We ran r2SCAN+rVV10 on MgSnTe2 in P3m1 and found that its G is 13.1 GPa, its Young's modulus is 35.1 GPa, its Poisson ratio is 0.34, its crystallographic density D<sub>x</sub> is 4.90 g/cc, its modulus of hydrostatic compression is 35.7 GPa and its universal anisotropy factor A<sub>U</sub> is 0.83.

When ScCr<sub>2</sub>B<sub>2</sub> in I4/mmm is calculated with r2SCAN meta-GGA, the G is 101 GPa, the Young's modulus is 263 GPa, the Poisson ratio is 0.31, the crystallographic density D<sub>x</sub> is 5.33 g/cc, the modulus of hydrostatic compression is 225 GPa and the universal anisotropy factor A<sub>U</sub> is 13.

We ran r2SCAN meta-GGA on Ca2Pt2Au in Immm and found that its G is 31.5 GPa, its Young's modulus is 85.0 GPa, its Poisson ratio is 0.35, its crystallographic density D<sub>x</sub> is 10.3 g/cc, its modulus of hydrostatic compression is 91.3 GPa and its universal anisotropy factor A<sub>U</sub> is 0.83.

We ran r2SCAN meta-GGA on V5Ni4Pt in P4/mmm and found that its G is 96.5 GPa, its Young's modulus is 250 GPa, its Poisson ratio is 0.30, its crystallographic density D<sub>x</sub> is 9.26 g/cc, its modulus of hydrostatic compression is 206 GPa and its universal anisotropy factor A<sub>U</sub> is 1.6.

When LaPd<sub>4</sub>In<sub>2</sub>Al in R-3m is calculated with r2SCAN meta-GGA, the G is 30.4 GPa, the Young's modulus is 82.9 GPa, the Poisson ratio is 0.36, the crystallographic density D<sub>x</sub> is 8.80 g/cc, the modulus of hydrostatic compression is 99.4 GPa and the universal anisotropy factor A<sub>U</sub> is 0.14.

When KY<sub>2</sub>Ti<sub>2</sub>O<sub>5</sub>S<sub>2</sub> in P4/mmm is calculated with r2SCAN meta-GGA, the G is 30.4 GPa, the Young's modulus is 80.9 GPa, the Poisson ratio is 0.33, the crystallographic density D<sub>x</sub> is 3.72 g/cc, the modulus of hydrostatic compression is 78.2 GPa and the universal anisotropy factor A<sub>U</sub> is 6.0.

When Al20Si4P15 in Pmma is calculated with r2SCAN meta-GGA, the G is 46 GPa and the Young's modulus is 118 GPa.

When Pd6Ag2B in Fm-3m is calculated with r2SCAN meta-GGA, the G is 42.1 GPa, the Young's modulus is 116 GPa, the Poisson ratio is 0.38, the crystallographic density D<sub>x</sub> is 10.8 g/cc, the modulus of hydrostatic compression is 157 GPa and the universal anisotropy factor A<sub>U</sub> is 0.40.

When Ag<sub>16</sub>Hg<sub>8</sub>CoSn<sub>7</sub>Se<sub>8</sub>S<sub>24</sub> in Cm is calculated with r2SCAN+rVV10, the G is 12 GPa and the Young's modulus is 33 GPa.

When Ba<sub>8</sub>IrPd<sub>3</sub> in C222 is calculated with r2SCAN meta-GGA, the G is 7.8 GPa, the Young's modulus is 20.1 GPa, the Poisson ratio is 0.28, the crystallographic density D<sub>x</sub> is 4.92 g/cc, the modulus of hydrostatic compression is 15.1 GPa and the universal anisotropy factor A<sub>U</sub> is 0.11.

We ran r2SCAN meta-GGA on PtSeO4 in P42/m and found that its G is 16 GPa and its Young's modulus is 41 GPa.

We ran r2SCAN meta-GGA on ZnTiF<sub>6</sub> in R-3 and found that its G is 28.9 GPa, its Young's modulus is 58.6 GPa, its Poisson ratio is 0.01, its crystallographic density D<sub>x</sub> is 3.65 g/cc, its modulus of hydrostatic compression is 15.3 GPa and its universal anisotropy factor A<sub>U</sub> is 3.3.

We ran r2SCAN meta-GGA on BiScO<sub>3</sub> in R3m and found that its G is 41.6 GPa, its Young's modulus is 108 GPa, its Poisson ratio is 0.30, its crystallographic density D<sub>x</sub> is 6.83 g/cc, its modulus of hydrostatic compression is 87.8 GPa and its universal anisotropy factor A<sub>U</sub> is 0.84.

We ran r2SCAN meta-GGA on EuIr<sub>4</sub>B<sub>4</sub> in P4<sub>2</sub>/n and found that its G is 81.3 GPa, its Young's modulus is 219 GPa, its Poisson ratio is 0.35, its crystallographic density D<sub>x</sub> is 13.8 g/cc, its modulus of hydrostatic compression is 234 GPa and its universal anisotropy factor A<sub>U</sub> is 0.41.

When TiNbFe<sub>4</sub> in P-3m1 is calculated with r2SCAN meta-GGA, the G is 91 GPa and the Young's modulus is 228 GPa.

We ran r2SCAN meta-GGA on BaMgAu2Zn in I-4m2 and found that its G is 17.8 GPa, its Young's modulus is 48.1 GPa, its Poisson ratio is 0.35, its crystallographic density D<sub>x</sub> is 8.63 g/cc, its modulus of hydrostatic compression is 54.5 GPa and its universal anisotropy factor A<sub>U</sub> is 0.47.

As measured, ErVO4 (I41/a) has a bulk modulus of 158 GPa (high-pressure powder XRD in methanol-ethanol). We ran r2SCAN meta-GGA on ErVO<sub>4</sub> in I4<sub>1</sub>/a and found that its G is 67.9 GPa, its Young's modulus is 179 GPa, its Poisson ratio is 0.32, its crystallographic density D<sub>x</sub> is 6.81 g/cc, its modulus of hydrostatic compression is 165 GPa and its universal anisotropy factor A<sub>U</sub> is 0.43.

When BaTiSe2S in P4/mmm is calculated with r2SCAN+rVV10, the G is 36.4 GPa, the Young's modulus is 93.6 GPa, the Poisson ratio is 0.28, the crystallographic density D<sub>x</sub> is 5.11 g/cc, the modulus of hydrostatic compression is 72.0 GPa and the universal anisotropy factor A<sub>U</sub> is 0.11.

When α-BaZn<sub>2</sub>P<sub>2</sub> is calculated with r2SCAN meta-GGA, the G is 41.9 GPa, the Young's modulus is 104 GPa, the Poisson ratio is 0.24, the crystallographic density D<sub>x</sub> is 5.17 g/cc, the modulus of hydrostatic compression is 67.0 GPa and the universal anisotropy factor A<sub>U</sub> is 0.13.

We ran r2SCAN meta-GGA on SrNiCu in P-6m2 and found that its G is 28.9 GPa, its Young's modulus is 75.0 GPa, its Poisson ratio is 0.30, its crystallographic density D<sub>x</sub> is 5.58 g/cc, its modulus of hydrostatic compression is 59.4 GPa and its universal anisotropy factor A<sub>U</sub> is 0.11.

We ran r2SCAN meta-GGA on Cu3SnSeS3 in Cm and found that its G is 27.7 GPa, its Young's modulus is 74.3 GPa, its Poisson ratio is 0.34, its crystallographic density D<sub>x</sub> is 5.04 g/cc, its modulus of hydrostatic compression is 77.3 GPa and its universal anisotropy factor A<sub>U</sub> is 0.99.

When C<sub>9</sub>H<sub>5</sub>BrO<sub>2</sub> in P2<sub>1</sub> is calculated with r2SCAN+rVV10, the G is 6.5 GPa, the Young's modulus is 17.0 GPa, the Poisson ratio is 0.30, the crystallographic density D<sub>x</sub> is 2.05 g/cc, the modulus of hydrostatic compression is 13.5 GPa and the universal anisotropy factor A<sub>U</sub> is 2.7.

When Fe<sub>2</sub>MoO<sub>6</sub> in Cc is calculated with r2SCAN+U, the G is 37 GPa and the Young's modulus is 101 GPa.

We ran r2SCAN meta-GGA on Cs<sub>4</sub>IrO<sub>4</sub> in C2/m and found that its G is 12.2 GPa, its Young's modulus is 31.9 GPa, its Poisson ratio is 0.31, its crystallographic density D<sub>x</sub> is 5.85 g/cc, its modulus of hydrostatic compression is 24.8 GPa and its universal anisotropy factor A<sub>U</sub> is 1.0.

We ran r2SCAN meta-GGA on RbY(SeO<sub>3</sub>)Cl<sub>2</sub> in P-1 and found that its G is 13.2 GPa, its Young's modulus is 34.4 GPa, its Poisson ratio is 0.30, its crystallographic density D<sub>x</sub> is 3.19 g/cc, its modulus of hydrostatic compression is 23.0 GPa and its universal anisotropy factor A<sub>U</sub> is 5.5.

We ran r2SCAN meta-GGA on MgPd<sub>6</sub>Si<sub>4</sub> in P-6m2 and found that its G is 40.9 GPa, its Young's modulus is 113 GPa, its Poisson ratio is 0.39, its crystallographic density D<sub>x</sub> is 7.84 g/cc, its modulus of hydrostatic compression is 163 GPa and its universal anisotropy factor A<sub>U</sub> is 2.3.

When Zr<sub>6</sub>NiAl<sub>2</sub> in P-62m is calculated with r2SCAN meta-GGA, the G is 56.1 GPa, the Young's modulus is 144 GPa, the Poisson ratio is 0.28, the crystallographic density D<sub>x</sub> is 6.00 g/cc, the modulus of hydrostatic compression is 109 GPa and the universal anisotropy factor A<sub>U</sub> is 0.02.

When MnPt<sub>4</sub>Zn<sub>3</sub> in I4/mmm is calculated with r2SCAN meta-GGA, the G is 72 GPa and the Young's modulus is 191 GPa.

We ran r2SCAN meta-GGA on TiRhZn in Cmcm and found that its G is 65.7 GPa, its Young's modulus is 174 GPa, its Poisson ratio is 0.33, its crystallographic density D<sub>x</sub> is 8.06 g/cc, its modulus of hydrostatic compression is 166 GPa and its universal anisotropy factor A<sub>U</sub> is 0.31.

We ran r2SCAN meta-GGA on Mg<sub>4</sub>Pd<sub>5</sub>Sb<sub>4</sub> in R3m and found that its G is 34.0 GPa, its Young's modulus is 91.2 GPa, its Poisson ratio is 0.34, its crystallographic density D<sub>x</sub> is 7.25 g/cc, its modulus of hydrostatic compression is 95.8 GPa and its universal anisotropy factor A<sub>U</sub> is 0.64.

When Ca<sub>3</sub>Pt<sub>2</sub>Si<sub>4</sub> in C2/m is calculated with r2SCAN meta-GGA, the G is 45.2 GPa, the Young's modulus is 115 GPa, the Poisson ratio is 0.27, the crystallographic density D<sub>x</sub> is 5.46 g/cc, the modulus of hydrostatic compression is 78.0 GPa and the universal anisotropy factor A<sub>U</sub> is 0.89.

When pyroxene CaMnGe<sub>2</sub>O<sub>6</sub> is calculated with r2SCAN+U, the G is 47 GPa and the Young's modulus is 123 GPa.